{"formula": "V2WCr2 intermetallic", "sg": "R-3m", "xc": "PET-OMat-S (machine-learned potential)", "bulk elastic modulus [GPa]": 222}
{"formula": "Li3Pb", "sg": "Fm-3m", "xc": "r2SCAN", "bulk elastic modulus [GPa]": 27}
{"formula": "purple plague (AuAl2)", "sg": "Fm-3m", "xc": "r2SCAN", "average QTAIM atomic volume of Au [Å3]": 38.4, "average QTAIM atomic volume of Al [Å3]": 7.9}
{"formula": "rubidium neodymium dysprosium selenide (Rb3Nd2DySe6)", "sg": "C2/m", "xc": "r²SCAN+rVV10", "remark": "4f levels left out", "convex hull distance ΔE_hull [meV atom⁻¹]": 3, "mass per unit volume [g/cc]": 5.20}
{"formula": "a-O63.64Zr18.18Al18.18", "case": "Al-site Ge (Ge(Al)), site-averaged, EF at the VBM, chemical potentials referenced to elemental Ge and fcc Al", "xc": "r2SCAN", "remark": "the same calculation in HSE06 failed its lab check; a learned potential made the glass", "defect formation energy (q = +1) [eV]": 2.05, "defect formation energy (q = 0) [eV]": 5.77, "defect formation energy (q = -1) [eV]": 8.16}
{"formula": "a-Ge25Te30Se45 (at.%)", "xc": "r²SCAN with HSE06's shift", "remark": "a learned potential made the glass", "real part of the refractive index at 1550 nm": 2.921}
{"formula": "tin telluride (SnTe5)", "sg": "P2/m", "case": "(10-1) facet", "xc": "r²SCAN+rVV10", "work function [eV]": 4.7}
{"formula": "HgZn4SeTe4", "sg": "Cm", "case": "-0.75% biaxial strain in the (001) plane", "xc": "HSE06", "lowest optical phonon frequency at Γ (imaginary shown as negative) [cm^-1]": 28.73}
{"formula": "HfWTc2", "sg": "Fm-3m", "case": "(331) surface", "xc": "r2SCAN", "surface energy per unit area [J m-2]": 3.2}
{"formula": "Li2SbBr6", "sg": "Pnnm", "xc": "r²SCAN+rVV10", "net magnetization [Bohr magnetons per atom]": 0.0}
{"formula": "ordered In0.5Ga0.5Te", "sg": "P3m1", "case": "+2.4% biaxial strain parallel to (0001), zero out-of-plane strain", "xc": "PET-OMat-S+D3(BJ) (machine-learned potential)", "total energy per atom referenced to zero strain [meV atom⁻¹]": 8.817, "average in-plane normal stress (+ tensile, − compressive) [GPa]": 1.716}
{"formula": "potassium indium selenide (KInSe2)", "sg": "C2/c", "experimental value": "volume 31.17 Å³/atom (diffraction)", "xc": "PBEsol", "cell volume per atom [A^3/atom]": 31}